First-principles data

At the r²SCAN level, CaF2-type cobalt disilicide (uniaxial [110] strain of +2%, laterally clamped) shows a lowest Γ-point phonon frequency excluding acoustic modes (imaginary reported as negative) of 315.5 cm⁻¹, a λe-ph of 0.405 and an electron mean free path at 300 K of 10.35 nm.

At the SevenNet-l3i5 (machine-learned potential) level, hexagonal Co₆NbTi (No. 187) shows a lowest Γ-point phonon frequency excluding acoustic modes (imaginary reported as negative) of 80.03 cm⁻¹.

According to r²SCAN, tetragonal TaZrHf₂N₄ (No. 119) has a lowest Γ-point phonon frequency excluding acoustic modes (imaginary reported as negative) of 86.49 cm⁻¹.

At the r²SCAN level, tetragonal Al₂AgTi (No. 123) shows a lowest Γ-point phonon frequency excluding acoustic modes (imaginary reported as negative) of 150.0 cm⁻¹.

At the GGA-PBEsol level, trigonal Mg₂BaSb₂ (No. 164) shows a lowest Γ-point phonon frequency excluding acoustic modes (imaginary reported as negative) of 69.82 cm⁻¹, a lattice thermal conductivity at 300 K, averaged over x, y and z of 6.178 W m⁻¹ K⁻¹, a 300 K lattice thermal conductivity (LTC) transverse to the c axis of 6.368 W m⁻¹ K⁻¹, a phonon thermal conductivity along the c-axis at 300 K of 5.800 W m⁻¹ K⁻¹ and an orientation-averaged phonon thermal conductivity at 300 K for isotopically pure material of 6.294 W m⁻¹ K⁻¹.

According to PET-OMat-S (machine-learned potential), cubic ZnHgAs (No. 216) has a lowest Γ-point phonon frequency excluding acoustic modes (imaginary reported as negative) of 40.03 cm⁻¹.

According to PET-OMat-S (machine-learned potential), Ca3SbN (Pm-3m) (+1% uniaxial strain along [110]) has a lowest Γ-point phonon frequency excluding acoustic modes (imaginary reported as negative) of 99.09 cm⁻¹.

According to r²SCAN, cubic Mo₂WTa (No. 216) has a lowest Γ-point phonon frequency excluding acoustic modes (imaginary reported as negative) of 188.3 cm⁻¹, a λe-ph of 0.244 and an electron mean free path at 300 K of 18.39 nm.

According to PET-OMAD-S (machine-learned potential), orthorhombic CuAg₂Sb (No. 31) has a lowest Γ-point phonon frequency excluding acoustic modes (imaginary reported as negative) of 50.47 cm⁻¹.

At the GGA-PBEsol level, AlB2-type scandium diboride shows a lowest Γ-point phonon frequency excluding acoustic modes (imaginary reported as negative) of 427.6 cm⁻¹, a phonon-limited in-plane resistivity ρab at 300 K of 7.455 μΩ cm, a phonon-induced electrical resistivity in the c direction at 300 K of 8.711 μΩ cm, a λe-ph of 0.303 and an electron mean free path at 300 K of 13.82 nm. Experimentally, it has a resistivity of 15 μΩ cm (295 K).

At the GGA-PBEsol level, trigonal ordered Ga₀.₅Al₀.₅As (No. 156) shows a lowest Γ-point phonon frequency excluding acoustic modes (imaginary reported as negative) of 59.87 cm⁻¹, a lattice thermal conductivity at 300 K, averaged over x, y and z of 32.48 W m⁻¹ K⁻¹, a 300 K lattice thermal conductivity (LTC) transverse to the c axis of 34.91 W m⁻¹ K⁻¹, a phonon thermal conductivity along the c-axis at 300 K of 27.62 W m⁻¹ K⁻¹ and an orientation-averaged phonon thermal conductivity at 300 K for isotopically pure material of 32.89 W m⁻¹ K⁻¹. Experimentally, Ga0.5Al0.5As (alloy, F-43m) has a thermal conductivity of 11 W/(m K) (alloy).

At the SevenNet-l3i5 (machine-learned potential) level, tetragonal Ni₃In (No. 139) shows a lowest Γ-point phonon frequency excluding acoustic modes (imaginary reported as negative) of 126.2 cm⁻¹.

According to GGA-PBEsol, rock-salt hafnium carbide (No. 225) (applied [001]–[110] shear of +3%) has a lowest Γ-point phonon frequency excluding acoustic modes (imaginary reported as negative) of 439.2 cm⁻¹, a λe-ph of 0.178 and an electron mean free path at 300 K of 23.77 nm.

At the PET-MAD-S 1.6+D3(BJ) (machine-learned potential) level, tetragonal Al₂GaBN₄ (No. 121) shows a lowest Γ-point phonon frequency excluding acoustic modes (imaginary reported as negative) of 272.2 cm⁻¹.

At the PET-OMat-S (machine-learned potential) level, trigonal MoWC (No. 156) shows a lowest Γ-point phonon frequency excluding acoustic modes (imaginary reported as negative) of 157.4 cm⁻¹.

At the GGA-PBEsol level, tetragonal TiSiC₂ (No. 115) shows a lowest Γ-point phonon frequency excluding acoustic modes (imaginary reported as negative) of 255.9 cm⁻¹.

According to GGA-PBEsol, marcasite iron disulfide (No. 58) (under an applied pressure of 5 GPa) has a lowest Γ-point phonon frequency excluding acoustic modes (imaginary reported as negative) of 213.7 cm⁻¹, a lattice thermal conductivity at 300 K, averaged over x, y and z of 82.71 W m⁻¹ K⁻¹ and an orientation-averaged phonon thermal conductivity at 300 K for isotopically pure material of 90.47 W m⁻¹ K⁻¹. Measurements on FeS2 (Pa-3) at ambient pressure find a thermal conductivity of 48 W/(m K) (300 K, steady-state longitudinal heat flow).

At the PET-MAD-S 1.6 (machine-learned potential) level, trigonal Bi₂Mg₂Ca (No. 164) (-1.5% axial strain in the [0001] direction) shows a lowest Γ-point phonon frequency excluding acoustic modes (imaginary reported as negative) of 57.83 cm⁻¹.

At the r²SCAN level, hcp silver (No. 194) (+3% axial strain in the [11̄00] direction) shows a lowest Γ-point phonon frequency excluding acoustic modes (imaginary reported as negative) of 65.59 cm⁻¹, a λe-ph of 0.160 and an electron mean free path at 300 K of 42.24 nm. In experiments on unstrained Ag (Fm-3m), the electron–phonon coupling constant is 0.1 (point-contact (transport-like) lambda, free-electron model, point-contact spectroscopy).

At the GGA-PBEsol level, orthorhombic MoNbSi₄ (No. 65) shows a lowest Γ-point phonon frequency excluding acoustic modes (imaginary reported as negative) of 181.7 cm⁻¹, a λe-ph of 0.218 and an electron mean free path at 300 K of 12.52 nm.

At the MACE-MPA-0 (machine-learned potential) level, tetragonal AlCoRhHf (No. 99) shows a lowest Γ-point phonon frequency excluding acoustic modes (imaginary reported as negative) of 114.3 cm⁻¹.

According to SevenNet-0 (machine-learned potential), B2 PdCu (Pm-3m) (+2.4% biaxial strain in the (001) plane, other dimensions held) has a lowest Γ-point phonon frequency excluding acoustic modes (imaginary reported as negative) of 168.7 cm⁻¹.

At the PET-OMAD-S (machine-learned potential) level, cubic ordered InSb₀.₇₅P₀.₂₅ (No. 215) shows a lowest Γ-point phonon frequency excluding acoustic modes (imaginary reported as negative) of 42.09 cm⁻¹.

At the GGA-PBEsol level, trigonal WVCN (No. 156) shows a lowest Γ-point phonon frequency excluding acoustic modes (imaginary reported as negative) of 249.5 cm⁻¹.